Computed values

- 4H-ZnS: DFT-PBEsol (remark: without LO-TO splitting) top zone-centre optical mode 338 cm-1; vs experiment: ZnS (F-43m): highest zone-centre phonon = 278 cm⁻¹ (at 16 K, by Raman scattering)
- orthorhombic CsPr$_{2}$Ag$_{3}$Te$_{5}$ in Cmcm, #63: r2SCAN+rVV10 (remark: without LO-TO splitting) top zone-centre optical mode 157 cm-1
- orthorhombic Nb$_{2}$Sn in Cmmm, #65, in the unit cell of Hf$_{2}$Sn: DFT-PBEsol (remark: without LO-TO splitting) top zone-centre optical mode 191 cm-1
- rhombohedral SbAlPAs in R3m, #160: DFT-PBEsol (remark: without LO-TO splitting) top zone-centre optical mode 395 cm-1
- orthorhombic perovskite TbRhO$_{3}$: DFT (r2SCAN) (remark: without LO-TO splitting) top zone-centre optical mode 623 cm-1
- tetragonal Al$_{3}$N$_{2}$P in I$\bar{4}$m2, #119: DFT (r2SCAN) (remark: without LO-TO splitting) top zone-centre optical mode 676 cm-1
- trigonal Ba$_{3}$SrNb$_{2}$O$_{9}$ in P$\bar{3}$m1, #164, ε$_{biax}$ = -1.5% in the (10$\bar{1}$0) plane: DFT-PBEsol (remark: without LO-TO splitting) top zone-centre optical mode 833 cm-1
- MgAgAs-type HoAuSn: DFT (r2SCAN) (remark: without LO-TO splitting) top zone-centre optical mode 138 cm-1
- cubic CaAg$_{2}$Sn in Fm$\bar{3}$m, #225: PET-MAD-S 1.6 (machine-learned potential) (remark: without LO-TO splitting) top zone-centre optical mode 193 cm-1
- triclinic C$_{8}$H$_{8}$Fe$_{2}$N$_{8}$O$_{4}$S$_{2}$ in P$\bar{1}$, #2: PET-OMat-S+D3(BJ) (machine-learned potential) (remark: doubtful: a label or description may not fit the structure that was computed; without LO-TO splitting) top zone-centre optical mode 3218 cm-1
- tetragonal NdVO$_{4}$ in I4$_{1}$/amd, #141: PET-OMat, harmonic, on a structure that the potential relaxed and DFT didn't (remark: without LO-TO splitting) top zone-centre optical mode 852 cm-1; vs experiment: highest zone-centre phonon = 871.1 cm⁻¹ (Raman)
- LiO in P-6m2, at 12 GPa: DFT-PBEsol (remark: without LO-TO splitting) top zone-centre optical mode 867 cm-1; vs experiment: LiO (P63/mmc) at ambient pressure: highest zone-centre phonon = 788 cm⁻¹ (powder, Raman)
- triclinic NaLi$_{2}$BP$_{2}$O$_{8}$ in P$\bar{1}$, #2: DFT (r2SCAN) (remark: without LO-TO splitting) top zone-centre optical mode 1196 cm-1
- monoclinic MoF$_{2}$Cl$_{2}$ in P2/c, #13, external pressure of 4.5 GPa: rVV10 (remark: without LO-TO splitting) top zone-centre optical mode 531 cm-1
- tetragonal Ag$_{2}$CdSiTe$_{4}$ in I$\bar{4}$2m, #121, in the unit cell of Ag$_{2}$ZnSiTe$_{4}$: DFT-PBEsol (remark: without LO-TO splitting) top zone-centre optical mode 368 cm-1
- Ag2TaF8 in C2/m: r2SCAN+rVV10 (remark: has imaginary modes; without LO-TO splitting) top zone-centre optical mode 697 cm-1
- tetragonal HfPb$_{2}$SiO$_{8}$ in I$\bar{4}$m2, #119: PET-OMat-S (machine-learned potential) (remark: without LO-TO splitting) top zone-centre optical mode 897 cm-1
- monoclinic Pd$_{5}$PtAg$_{2}$ in P2/m, #10: HISS (remark: without LO-TO splitting) top zone-centre optical mode 216 cm-1
- TlSbF6 in R-3m: DFT (r2SCAN) (remark: without LO-TO splitting) top zone-centre optical mode 630 cm-1
- monoclinic Ba$_{2}$AuIn$_{3}$ in Cm, #8, ε$_{biax}$ = -3% in the (001) plane: DFT (r2SCAN) (remark: without LO-TO splitting) top zone-centre optical mode 153 cm-1
- rhombohedral KMg$_{4}$Sb$_{3}$ in R$\bar{3}$m, #166, (0001) biaxial strain, ε$_{∥}$ = +3%, ε$_{⊥}$ = 0: DFT-PBEsol (remark: without LO-TO splitting) top zone-centre optical mode 295 cm-1
- TlAlO2 in Fd-3m: DFT (r2SCAN) (remark: has imaginary modes; without LO-TO splitting) top zone-centre optical mode 964 cm-1
- W3Ir in Pm-3n: SevenNet-0 (machine-learned potential) (remark: without LO-TO splitting) top zone-centre optical mode 237 cm-1
- cubic PoO$_{2}$ in Fm$\bar{3}$m, #225: hybrid DFT (HSE06) (remark: without LO-TO splitting) top zone-centre optical mode 478 cm-1